r2SCAN+U gives monoclinic BaWF6 (space group C2/m, #12) an average volume per atom of 16 Å³ per atom. r²SCAN gives rhombohedral Ag3CdFe3F14 (space group R-3m, #166) an average volume per atom of 15 Å³ per atom. HISS predicts that cubic NiPt3Al8 (space group Pm-3m, #221) has an average volume per atom of 16 Å³ per atom. r2SCAN+rVV10 predicts that trigonal Ba3FeTa2O9 (space group P-3m1, #164) (-3% biaxial strain parallel to (0001)) has an average volume per atom of 13 Å³ per atom. rev-vdW-DF2 predicts that triclinic Hg5S4O14 (space group P-1, #2) has an average volume per atom of 17 Å³ per atom. r²SCAN gives Ti3O5 (space group C2/m) an average volume per atom of 11 Å³ per atom. Experimentally, it has a volume of 10.93 Å³/atom (diffraction). r²SCAN predicts that tetragonal Ce2Ni3BeSi4 (space group P-4m2, #115) has an average volume per atom of 15 Å³ per atom. PBEsol predicts that tetragonal MgCu2GeSe4 (space group I-42m, #121) has an average volume per atom of 22 Å³ per atom. LDA gives cubic ordered Mg0.25Cd0.75Se (space group P-43m, #215) an average volume per atom of 27 Å³ per atom. r²SCAN gives rhombohedral TiSn3S5Se3 (space group R3m, #160) an average volume per atom of 24 Å³ per atom. r2SCAN+rVV10 gives trigonal KSrCu2Sb2 (space group P-3m1, #164) an average volume per atom of 27 Å³ per atom. PBEsol gives orthorhombic Zr5Te (space group Cmmm, #65) (under 8 GPa pressure) an average volume per atom of 20 Å³ per atom. r²SCAN predicts that cubic Sr2ZrAlO6 (space group Fm-3m, #225) has an average volume per atom of 12 Å³ per atom. r²SCAN gives orthorhombic Sr2Zn2Al (space group Immm, #71) an average volume per atom of 26 Å³ per atom. PET-OMat-S (machine-learned potential) gives wurtzite InN an average volume per atom of 16 Å³ per atom. Experiment gives it a volume of 15.39 Å³/atom (diffraction). PET-OMat-S (machine-learned potential) predicts that orthorhombic RbKCu2C4 (space group Pmmm, #47) (periodic 2/2 multilayer) has an average volume per atom of 24 Å³ per atom. r²SCAN gives Y3AlInN5 (space group Imm2) an average volume per atom of 13 Å³ per atom. r2SCAN+rVV10 gives orthorhombic Rb2AgVSe4 (space group Fddd, #70) an average volume per atom of 30 Å³ per atom. Experimentally, it has a volume of 30.71 Å³/atom (diffraction). MS-PBEl predicts that cubic Cs2NpCl6 (space group Fm-3m, #225) has an average volume per atom of 39 Å³ per atom. LDA gives rhombohedral VSe2 (space group R3m, #160) (under 4 GPa pressure) an average volume per atom of 17 Å³ per atom. r2SCAN+D3(BJ)-ATM gives rhombohedral NaGeCl3 (space group R3c, #161) (+2.25% biaxial strain parallel to (0001)) an average volume per atom of 29 Å³ per atom. r2SCAN+rVV10 predicts that cubic Cs6RaCl8 (space group Fm-3m, #225) has an average volume per atom of 44 Å³ per atom. r²SCAN gives WNi2Si3 (space group Pmc21) an average volume per atom of 13 Å³ per atom. r2SCAN+U predicts that Ca2VO4 (space group Pbam) has an average volume per atom of 12 Å³ per atom.